Computed values

crystal; space group; functional; remark; calculated E_gap [eV]; measured
Li4CrHf3S8; R-3m; r2SCAN; -; 0.00; -
Cu8Au2Si; C2/m; r2SCAN; -; 0.00; -
SbSiTe3; R-3; rev-vdW-DF2; -; 0.34; band gap 0.6 eV (powder, optical absorption edge)
CdSiN2; I-42d; r2SCAN; -; 2.20; -
Ti2TaRu; Ama2; HSE06; -; 0.00; -
CePrSbO2; I4mm; HSE06; 4f levels left out; 0.00; -
Cs2Bi2MnS5; Pnma; HSE06; -; 2.37; -
Cs6Cu12ScTi2Mo2ReTe8Se12S4; C2; HSE06; -; 0.74; -
PbMg4S3Se2; C2/m; PBEsol+D3(BJ); -; 1.75; -
Na2CdPaSe4; P2/m; HSE06; -; 2.10; -
SrAgCrF6; P2_1/c; HSE06; -; 5.07; -
B7NAs6; I-4m2; r2SCAN; -; 0.53; -